Computed values

Calculations on Sr₃TiNb₄O₁₅ tungsten bronze in P4bm with r2SCAN, an upper bound yield an energy gain from the polar distortion of 4.3 meV per atom and a ferroelectric switching barrier of 4.3 meV per atom.

Calculations on Mn₂I₃F in C2 with r2SCAN+U+rVV10 yield a net magnetization of 0.00 Bohr magnetons per atom.

With r2SCAN+rVV10, we obtain for TlBi(IO₃)₄ in P2₁2₁2 an atomic volume of 15.5 Å³/atom.

Calculations on a thin (11-20)-oriented layer of ordered Hf₀.₅Zr₀.₅ (approximately 10 Å thick) with PBEsol yield a work function Φ of 3.22 eV.

Calculations on Cs₂EuSiTe₄ in I-42m with PBE yield a calculated minimum direct energy gap of 0.13 eV.

With PET-OMAD-S (machine-learned potential), we obtain for B20 OsSi (remark: without LO-TO splitting) a highest phonon wavenumber at q = 0 (without LO–TO splitting) of 467 1/cm.

With PBEsol, we obtain for SrLaVO₄ in I4mm a net magnetization of 0.00 Bohr magnetons per atom.

With LDA, we obtain for Hf₂VCN₂ in P3m1 (remark: doubtful: it includes the strain energy of another functional's geometry) an enthalpy of formation of -1.53 eV atom⁻¹.

Calculations on LaPd₂ in P6/mmm with r2SCAN yield a density of states within about 0.2 eV of the Fermi energy of 0.546 states/eV per atom, an average electron speed at the Fermi level of 4.619 10⁵ m/s, an unscreened plasma energy averaged over polarisation directions of 4.037 eV, a basal-plane Drude plasma energy ħω_p of 4.316 eV, an intraband plasma frequency ω_p (E ∥ c) of 3.412 eV and a directionally averaged resistivity–mean free path product of 16.52 10⁻¹⁶ Ω m².

With PBEsol, we obtain for cubic antiperovskite Ca₃NSb (-0.8% [001] uniaxial strain) a crystallographic density D_x of 3.857 g/cm3, an average nearest-neighbor distance ⟨d_NN⟩ of 2.592 Å, a shortest bond length from Ca to its first coordination sphere of 2.382 Å, a longest Ca bond length in the first coordination shell of 2.405 Å and a mean ε_trans of 0.120 %.

When unstrained ZnTe (F-43m) is measured, the band gap is 2.39 eV (2 K). With HSE06, we obtain for sphalerite ZnTe (-2.4% (001) biaxial strain) a calculated electronic band gap of 2.28 eV.

Calculations on Sr₂GaH₇ in P4₂/m with r2SCAN+rVV10 yield a crystallographic density D_x of 3.23 g/cm3, a formation energy ΔE_cp relative to the most competing phases of 62 meV per atom and a cohesion energy of 2.71 eV atom⁻¹.

Calculations on FeTcF₇ in P-1 (transition: Néel) with PBE force theorem, Monte Carlo yield a Néel temperature from the magnetic force theorem of 460 K.

With PBEsol, we obtain for SrTl₂In₂ in I4/mmm an atomic volume of 30.1 Å³/atom.

Calculations on Li₂BeF₄ in R-3 with HSE06 yield a calculated minimum direct energy gap of 10.10 eV.

Calculations on ordered PtTe₀.₂₅S₀.₇₅ in I-42m with PBEsol yield an atomic volume of 20.2 Å³/atom.

With PET-OMAD-S (machine-learned potential), we obtain for TaW₂ in Fmmm (remark: without LO-TO splitting) a highest phonon wavenumber at q = 0 (without LO–TO splitting) of 180 1/cm.

Experiment gives ThC (Fm-3m) a density of 10.64 g/cm³ (X-ray density). With vdW-DF3-opt2, we obtain for NaCl-type ThC a crystallographic density D_x of 10.73 g/cm3 and a DOS at the Fermi level of 0.513 per eV per atom.

Calculations on half-Heusler ScPdSb in F-43m with r2SCAN yield an atomic volume of 21.3 Å³/atom.

Calculations on TiSnO₄ in Pm with r2SCAN yield a calculated electronic band gap of 2.52 eV.

Calculations on B2 ScRu (-1% (001) biaxial strain) with PBE yield a lowest zone-center optical phonon frequency (negative if imaginary) of 212.5 1/cm.

Experimentally, TlI (Cmcm) has a band gap of 2.8 eV. With G0W0 with the Wannier-Mott model (from r2SCAN), we obtain for orthorhombic TlI (remark: with the binding by the Wannier-Mott model) a calculated optical band gap (G0W0-BSE) of 3.20 eV.

With r2SCAN+rVV10, we obtain for the (100) surface plane of Nb₂O₃Br₄ in C2 a surface semilocal ionization energy of 7.34 eV and a surface electron affinity (semilocal DFT) of 5.23 eV.

With PBEsol, we obtain for BaAlGe in I4₁md a density of states within about 0.2 eV of the Fermi energy of 0.666 states/eV per atom, a G_H of 32.80 GPa, a VRH Young's modulus of 79.54 GPa, a single-crystal elastic constant C11 of 69.31 GPa, a single-crystal elastic constant C12 of 32.74 GPa and a single-crystal elastic constant C13 of 25.69 GPa.